First-principles data

r²SCAN run on BaSiTeO6 [P312] finished: Pugh's ductility index (B/G) = 2.07, longitudinal wave speed c_L = 6.10 km s⁻¹, shear sound velocity = 3.31 km s⁻¹, mean sound speed = 3.69 km s⁻¹, Debye temp. = 456 K, minimum lattice thermal conductivity = 1.2 W/mK
r2SCAN+U run on Li7Co5O12 [P-1] finished: computed smallest direct band-gap energy E_g,dir = 1.43 eV
r2SCANh run on delafossite silver aluminium oxide [No. 166], +3% shear, axes [0001] and [11-20] finished: computed E_gap = 2.6 eV [measured: unstrained AgAlO2 (3-layer polytype, R-3m): band gap = 3.2 eV (powder, diffuse reflectance)]
HSE run on blue gold (AuIn2), uniaxially strained by +1.5% along [110], zero transverse strain finished: lowest optical phonon frequency at Γ (imaginary shown as negative) = 107.8 cm⁻¹
r²SCAN run on AuGeLa [No. 186] finished: optical dielectric constant (real part, 633 nm) = -0.60, imaginary part of the relative permittivity at 633 nm = 16
r²SCAN run on CoS2Zr6 [No. 58] finished: Bader partial charge averaged over Zr sites = 0.89 e, Bader partial charge averaged over Co sites = -2.12 e, Bader partial charge averaged over S sites = -1.61 e
r2SCAN+U run on La11O26V4 [No. 2] finished: second-order elastic constant C11 = 169 GPa, second-order elastic constant C12 = 74.1 GPa, second-order elastic constant C13 = 62.9 GPa, second-order elastic constant C22 = 154 GPa, second-order elastic constant C23 = 69.7 GPa, second-order elastic constant C33 = 127 GPa
r²SCAN run on BaIn9Ir2 [No. 191] finished: ρ_a(300 K) = 43 μΩ cm, ρ_c(300 K) = 23 μΩ cm
r²SCAN run on B8Hf3SnTi2 [No. 187] finished: computed E_gap = 0.0 eV
r²SCAN run on Au2Cu6Zn3 [No. 2] finished: intraband plasma frequency = 6.30 eV, r.m.s. Fermi speed = 8.00 ×10⁵ m/s, product of electrical resistivity ρ and carrier mean free path λ = 10.6 ×10⁻¹⁶ Ω m², min. plasma freq. = 5.81 eV, ω_p,max = 6.74 eV, resistivity scaling figure of merit ρλ for the best axis = 9.59 ×10⁻¹⁶ Ω m²
HSE run on Ca2La3O14Sb3 [No. 166] finished: computed smallest direct band-gap energy E_g,dir = 4.29 eV, computed band gap with SOC = 4.24 eV, computed minimum direct band gap with spin-orbit coupling = 4.24 eV
a learned potential run on amorphous Si66Al34 oxynitride with 7% N finished: mass density = 2.445 g/cm^3, number density = 73.114 atoms/nm³, mean cationic coordination number = 4.074
r²SCAN run on Ag2Au9Zn4 [P-3m1] finished: Bader partial charge averaged over Ag sites = 0.21 e, Bader partial charge averaged over Au sites = -0.33 e, Bader partial charge averaged over Zn sites = 0.64 e
r²SCAN run on iron-cobalt-zirconium glass (78 at.% Fe, 12 at.% Co and 10 at.% Zr) (remark: a learned potential made the glass; some cells are partly ordered) finished: constant-volume specific heat (harmonic approximation, 500 K) = 0.406 J/g·K, constant-volume specific heat (harmonic approximation, 600 K) = 0.409 J/g·K
r²SCAN run on AgGaLa2S5 [No. 36] (remark: signs depend on the cell's orientation) finished: d15 = -1.7 pC/N, d24 = 12.0 pC/N, d31 = -1.4 pC/N, d32 = 8.9 pC/N, d33 = -4.4 pC/N
r2SCAN+rVV10 run on Sn18.2Si9.2W4.5O68.2 glass (remark: a learned potential made the glass) finished: constant-volume specific heat (harmonic approximation, 500 K) = 0.492 J/g·K, constant-volume specific heat (harmonic approximation, 600 K) = 0.514 J/g·K
AM05 run on Ag2MgMoSe4 [No. 82] (remark: not the ground state) finished: magnetic moment per atom = 0.2 Bohr magnetons per atom
r2SCAN+rVV10 run on silicon-arsenic-tellurium glass (36 at.% Si, 24 at.% As and 40 at.% Te) (remark: a learned potential made the glass) finished: constant-volume specific heat (harmonic approximation, 100 K) = 0.189 J/g·K, constant-volume specific heat (harmonic approximation, 150 K) = 0.233 J/g·K, constant-volume specific heat (harmonic approximation, 200 K) = 0.260 J/g·K, constant-volume specific heat (harmonic approximation, 250 K) = 0.276 J/g·K, constant-volume specific heat (harmonic approximation, 300 K) = 0.287 J/g·K, constant-volume specific heat (harmonic approximation, 400 K) = 0.298 J/g·K
r2SCAN+rVV10 run on As2CuF8 [No. 12] finished: band-gap shift per unit pressure = -39.4 meV/GPa, computed dE_g/d ln V = 0.54 eV, computed hydrostatic deformation potential of the lowest direct gap (dE/d ln V) = 0.61 eV, volume dependence of the magnetic moment, ∂ln m/∂ln V = -0.01, bulk modulus = 13.7 GPa
r²SCAN run on Mn7Al19 [P-3m1] finished: magnetic moment per atom = 0.0 Bohr magnetons per atom
r2SCAN+rVV10 run on MgTe3Zn2 [No. 9], (13-3) surface finished: surface energy = 0.4 J/m2
r2SCAN with HSE06 band edges run on indium pyrosilicate [No. 12], nitrogen-for-oxygen substitution (NO), Wyckoff position 8j (0.23, 0.16, 0.22) (remark: further charges may be stable) finished: triple donor level (+2/+3) below E_c = 3.77 eV, transition level (0/+2) above E_v = 1.25 eV, transition level (0/+2) below E_c = 3.47 eV, acceptor level (−1/0) above E_v = 2.91 eV, acceptor level (−1/0) below E_c = 1.80 eV
r2SCAN+rVV10 run on GeTe4Zn2 [No. 121], at 300 kelvin finished: median mean free path of heat carriers = 83 nm, median phonon group velocity (heat-carrying modes) = 1.7 km s⁻¹, median phonon lifetime (heat-carrying modes) = 47 ps
r2SCAN+rVV10 run on film of YH2(111) (Fm-3m) on MnIr(110) (P4/mmm) finished: work of separation = 2.74 J/m2, shortest distance across the interface = 1.70 Å, contact potential difference Φ(YH2) − Φ(MnIr) = -1.96 eV
r2SCAN with HSE06 band edges run on rhombohedral tetraboron carbide, nitrogen-for-carbon substitution (NC), growth environment most conducive to this defect, lattice site 6c (0, 0, 0.11) finished: defect formation energy at the valence band maximum (q = +1) = 1.46 eV, defect formation energy at the valence band maximum (q = 0) = 3.01 eV, defect formation energy at the valence band maximum (q = -1) = 5.63 eV
r2SCAN shifted to the HSE06 gap run on S4SiSnSr [No. 11] finished: index of refraction for 589 nm light polarized perpendicular to the bc-plane = 2.54, index of refraction along c at a wavelength of 589 nm = 2.65, RI at 589 nm (along b) = 2.66
r2SCAN+rVV10 run on C14H18Cl3NO2S [No. 4] finished: E above hull = 235 meV/atom, cohesion energy = 4.48 eV atom⁻¹, ρ = 1.51 g/cm^3
r2SCAN+rVV10 run on Ge2S5Sn [No. 109] finished: computed smallest direct band-gap energy E_g,dir = 2.05 eV
HSE06 with spin–orbit coupling run on ordered MgSe0.2S0.8 [No. 139], electrons finished: highest power factor normalised by the relaxation time at room temperature = 7.0 ×10¹⁰ W/(m K² s), highest power factor normalised by the relaxation time at 600 K = 17 ×10¹⁰ W/(m K² s), highest power factor normalised by the relaxation time at 900 K = 33 ×10¹⁰ W/(m K² s)
r2SCAN+rVV10 run on GeRbSe3Y [No. 11], neutral germanium-site vacancy (VGe), at the Ge-rich extreme finished: E_form = 1.7 eV
HSE run on diamond cubic Si [Fd-3m], interstitial C next to interstitial H (remark: shallow levels aren't counted) finished: highest stable q = 1 e, lowest stable charge state = -1 e
r2SCAN+rVV10 with HSE06 band edges run on WC(10-10) (P-6m2)/SrS(100) (Fm-3m) contact (remark: this method failed a lab check: a barrier's change between two metals on one substrate) finished: n-type SBH = 1.82 eV, p-type SBH = 1.60 eV